First-principles data

With PBEsol, we obtain for CsRb2As (space group #225) a cell volume per atom of 37.6 Å^3/atom.
With r2SCAN, we obtain for Na3AgZr2Se6 (space group C2/m) a cell volume per atom of 23.6 Å^3/atom.
Calculations on ordered Si0.5Ge0.375Sn0.125 (space group #6) with optB88-vdW yield a cell volume per atom of 23.3 Å^3/atom.
With r2SCAN+rVV10, we obtain for (C2H5N4)(NO3) (space group Cc) a cell volume per atom of 9.2 Å^3/atom. When it is measured, the volume is 10.00 Å³/atom (293 K, diffraction).
With r2SCAN, we obtain for Ba2SbO5 (space group #62) a cell volume per atom of 15.8 Å^3/atom.
Calculations on Ni4Zn (space group #166) with r2SCAN yield a cell volume per atom of 11.0 Å^3/atom.
Calculations on K3SiCl7 (space group P4/mbm) with SevenNet-l3i5 (machine-learned potential) yield a cell volume per atom of 29.2 Å^3/atom.
With r2SCAN, we obtain for Y5Pd2Zn (space group #140) a cell volume per atom of 25.1 Å^3/atom.
With SevenNet-l3i5 (machine-learned potential), we obtain for Au2AgSn3In2 (space group #115) a cell volume per atom of 23.5 Å^3/atom.
Calculations on Ag2TiTeO6 (space group #146) with r2SCAN yield a cell volume per atom of 13.2 Å^3/atom.
Calculations on Lu2Hf4C3N3 (space group P2/m) with r2SCAN yield a cell volume per atom of 12.6 Å^3/atom.
With r2SCAN, we obtain for SrNbVO6 (space group #2) a cell volume per atom of 14.1 Å^3/atom.
Calculations on SrNiCuSi (space group #160) with r2SCAN yield a cell volume per atom of 18.9 Å^3/atom.
Calculations on Cs2ZnSiTe4 (space group I-42m) with HSE06 yield a cell volume per atom of 37.9 Å^3/atom.
Calculations on kesterite-type Cu2MgSnSe4 with r2SCAN yield a cell volume per atom of 24.0 Å^3/atom.
With B3LYP, we obtain for Ca2ZnSi2O7 (space group P-421m) a cell volume per atom of 13.1 Å^3/atom. Measurements on Ca2ZnSi2O7 (P-421m) find a volume of 12.80 Å³/atom (diffraction).